First-principles data

KGaSiO4 (P31c) by hybrid DFT (HSE06) → theoretical E$_{g}$ (direct) 5.85 eV, theoretical energy gap including spin-orbit interaction 5.84 eV
GeOCl2 (Pnna) by hybrid DFT (HSE06) → theoretical E$_{g}$ (direct) 5.62 eV, theoretical energy gap including spin-orbit interaction 5.61 eV
EuCdGeS$_{4}$ (Ama2) by hybrid DFT (HSE06) → theoretical E$_{g}$ (direct) 2.28 eV; vs observed: band gap = 2.5 eV
Rb$_{2}$ReO$_{2}$F$_{4}$ (Cmc2$_{1}$) by hybrid DFT (HSE06) → theoretical E$_{g}$ (direct) 2.37 eV
Na$_{2}$AgYBr$_{6}$ (R3) by hybrid DFT (HSE06) → theoretical E$_{g}$ (direct) 4.71 eV, theoretical energy gap including spin-orbit interaction 4.56 eV
Ba$_{2}$BiV$_{3}$O$_{11}$ (P2$_{1}$/c) by hybrid DFT (HSE06) → theoretical E$_{g}$ (direct) 4.53 eV, theoretical energy gap including spin-orbit interaction 4.30 eV, theoretical minimum vertical band gap in the presence of SOC 4.32 eV
KSrFeBr5 (C2/c) by hybrid DFT (HSE06) → theoretical E$_{g}$ (direct) 3.63 eV
Zn$_{2}$GeO$_{3}$ (P$\bar{1}$) by DFT (r2SCAN) → theoretical E$_{g}$ (direct) 2.16 eV
CuTi5TaO13 (Cm) by hybrid DFT (HSE06) → theoretical E$_{g}$ (direct) 2.92 eV, theoretical energy gap including spin-orbit interaction 2.85 eV, density 4.35 g/cm3, energy above the lowest-energy combination of other phases 49 meV per atom
BaZn$_{2}$O$_{3}$ (Cmc2$_{1}$) by hybrid DFT (HSE06) → theoretical E$_{g}$ (direct) 3.54 eV, density 5.81 g/cm3, energy above the lowest-energy combination of other phases 9 meV per atom
Sr$_{5}$Ga$_{2}$As$_{6}$ (Pbam) by r²SCAN+rVV10 → theoretical E$_{g}$ (direct) 0.21 eV
GaSnCl$_{3}$ (R$\bar{3}$) by hybrid DFT (HSE06) → theoretical E$_{g}$ (direct) 3.91 eV, theoretical energy gap including spin-orbit interaction 3.75 eV, theoretical minimum vertical band gap in the presence of SOC 3.89 eV
Rb2NaMg2H7 (I4/mmm) by hybrid DFT (HSE06) → theoretical E$_{g}$ (direct) 4.36 eV, theoretical energy gap including spin-orbit interaction 4.22 eV
KBa$_{2}$Nb$_{3}$O$_{10}$ (P4/mmm) by hybrid DFT (HSE06) → theoretical E$_{g}$ (direct) 3.24 eV, theoretical energy gap including spin-orbit interaction 2.83 eV
Ag$_{2}$SiTeS$_{4}$ (P1) by hybrid DFT (HSE06) → theoretical E$_{g}$ (direct) 1.99 eV, theoretical energy gap including spin-orbit interaction 1.82 eV, theoretical minimum vertical band gap in the presence of SOC 1.99 eV
melilite-type Ca$_{2}$ZnSi$_{2}$O$_{7}$ by HSE06+D3 → theoretical E$_{g}$ (direct) 6.34 eV
Mg2CdS3 (Fdd2) by hybrid DFT (HSE06) → theoretical E$_{g}$ (direct) 3.57 eV, theoretical energy gap including spin-orbit interaction 3.55 eV
TcMn3Po4 (Pban) by hybrid DFT (HSE06) → theoretical E$_{g}$ (direct) 1.09 eV
LaPS$_{4}$ (P2$_{1}$/m) by hybrid DFT (HSE06) → theoretical E$_{g}$ (direct) 2.43 eV, theoretical energy gap including spin-orbit interaction 2.42 eV
RbCuPdF$_{5}$ (Pnma) by hybrid DFT (HSE06) → theoretical E$_{g}$ (direct) 3.05 eV
Cu$_{3}$TaTe$_{2}$Se$_{2}$ (Cmm2) by hybrid DFT (HSE06) → theoretical E$_{g}$ (direct) 2.45 eV
CuTi$_{3}$Sn$_{2}$(PO$_{4}$)$_{6}$ (P1) by r²SCAN+U → theoretical E$_{g}$ (direct) 1.04 eV, theoretical energy gap including spin-orbit interaction 1.02 eV
BaCu2SiTe4 (I222) by hybrid DFT (HSE06) → theoretical E$_{g}$ (direct) 0.55 eV, theoretical energy gap including spin-orbit interaction 0.58 eV, theoretical minimum vertical band gap in the presence of SOC 0.58 eV
Rb$_{5}$ThO$_{5}$ (C2/m) by hybrid DFT (HSE06) → theoretical E$_{g}$ (direct) 0.61 eV